DFT results

CH7ClCuN2O6 (No. 62) was studied in HSE06 hybrid DFT, where its theoretical Eg^dir equals 4.24 eV.
Within HSE06 hybrid DFT, Tl2SrPbO6 (No. 146) is found to have a theoretical Eg^dir of 1.00 eV, a theoretical band gap including spin-orbit coupling of 0.97 eV and a theoretical minimum vertical band gap in the presence of SOC of 0.98 eV.
CsHgI2F (No. 11) was studied in r2SCAN+rVV10, where its theoretical Eg^dir equals 2.60 eV and its theoretical band gap including spin-orbit coupling equals 2.29 eV.
BiTeCl (No. 186) (using the r2SCAN-rVV10 relaxed structure) was studied in G0W0 from PBE, where its theoretical Eg^dir equals 1.98 eV. In the lab, it shows a band gap of 0.7 eV (polar hexagonal layered, optical spectroscopy).
Within HSE06 hybrid DFT, La2NiPdO6 (No. 12) is found to have a theoretical Eg^dir of 2.89 eV.
BaMgMnS3 (No. 63) was studied in HSE06 hybrid DFT, where its theoretical Eg^dir equals 2.92 eV.
Within HSE06 hybrid DFT, AgZn2AlTe4 (No. 121) is found to have a theoretical Eg^dir of 2.08 eV, a theoretical band gap including spin-orbit coupling of 1.83 eV and a theoretical minimum vertical band gap in the presence of SOC of 1.83 eV.
Na2ReBr6 (No. 148) was studied in r2SCAN+rVV10, where its theoretical Eg^dir equals 1.88 eV and its theoretical band gap including spin-orbit coupling equals 1.60 eV.
Within r2SCAN+D3, epsilon-FeSi (P213) is found to have a theoretical Eg^dir of 0.34 eV. Experiment gives FeSi (P213) a smallest direct gap of 0.07 eV (cubic FeSi (B20), single crystal, 7 K, spectroscopic ellipsometry).
Within HSE06 hybrid DFT, FrNb3O8 (R-3c) is found to have a theoretical Eg^dir of 4.22 eV, a theoretical band gap including spin-orbit coupling of 4.19 eV, a mass density of 4.48 g/cc and an energy relative to competing phases of 53 meV/atom.
Within r2SCAN+U+rVV10, Cr(NH3)2F3 (No. 12) is found to have a theoretical Eg^dir of 3.55 eV.
Within HSE06 hybrid DFT, Sr2Ti2O5 (No. 9) is found to have a theoretical Eg^dir of 1.44 eV.
LaCd2ZnP3 (No. 63) was studied in HSE06 hybrid DFT, where its theoretical Eg^dir equals 1.91 eV.
tetragonal TlSe was studied in HSE06, corrected for spin-orbit coupling, where its theoretical Eg^dir equals 1.06 eV. Experiment gives it a smallest direct gap of 1.05 eV (along c, polarised optical measurement).
Within HSE06 hybrid DFT, Cu2MgSnSe4 (No. 121) is found to have a theoretical Eg^dir of 0.95 eV and a theoretical band gap including spin-orbit coupling of 0.88 eV.
Within HSE06 hybrid DFT, Na3Ba2US6 (C2/m) is found to have a theoretical Eg^dir of 2.77 eV.